Within r2SCAN with HSE06 band edges, a carbon substitutional on antimony in As3 Sb1 Si2 Zn2 (space group C2, #5) (under the most favorable growth conditions for the defect) is found to have a formation energy with the Fermi level at midgap of 1.86 eV.
Ba7 O24 Sr1 Ti8 (space group I4mm, #107) was studied in HSE, where its computed band gap E_g equals 3.37 eV.
Within r2SCAN+SOC, Mg1 Sn1 Te4 Zn2 (space group C2/m, #12) (remark: doubtful: it includes the strain energy of another functional's geometry) is found to have a ΔE_f of -0.40 eV/atom.
Ag2MgP2S6 (space group C2/c) was studied in r2SCAN+rVV10, where its first-neighbor distance r(P–S) equals 2.03 Å, its first-neighbor distance r(Ag–S) equals 2.47 Å and its first-neighbor distance r(Mg–S) equals 2.58 Å.
Fm-3m Pt(100) on I4/mmm BaO2(001) was studied in r2SCAN+rVV10, where its shortest film–substrate distance equals 1.97 Å and its interfacial dipole equals 1.75 eV.
melt-quenched amorphous antimony-tellurium (20 at.% Sb and 80 at.% Te) was studied in r2SCAN+D3 (remark: a learned potential made the glass), where its ΔE_f equals 0.049 eV/atom.
Ca1 O3 Ru1 (space group Pnma, #62) was studied in r²SCAN, where its volume per atom equals 11.3 Å³/atom. When Ca1 O3 Ru1 (Pnma) is measured, the volume is 11.29 Å³/atom (diffraction).
Ac1 H1 Pd1 Sb1 (space group P3m1, #156) was studied in r²SCAN, where its CIE 1976 lightness equals 56, its color coordinate a* equals -6, its yellowness (b*) equals -16 and its chroma (C*_ab) equals 17.
Hg4 K3 (space group Immm, #71) was studied in r²SCAN, where its interband ε_2 at 3 eV equals 5.3 and its interband ε_2 at 5 eV equals 2.5.
Within HSE, F1 Nb1 O7 Ta2 (space group Cmmm, #65) is found to have an ε_∞ of 4.95, an optical index n of 2.23, a n_max − n_min of 0.419, a R (below E_g) of 0.144 and a high-frequency polarizability α_∞ of 18.0 Å³ per formula unit.
Within rVV10, C16H12N8Se2 (space group P-1, #2) (under 4.5 GPa pressure) is found to have a volume per atom of 8.9 Å³/atom.
BaMn2V2O8 (space group I41/acd) (at 600 K) was studied in r2SCAN+U, where its cubic anharmonic force as a percentage of the harmonic force at classical thermal displacements equals 22, its 4ph percentage of the scattering rate of heat-carrying modes equals 16 and its percentage of lattice thermal conductivity from wave-like tunnelling equals 52.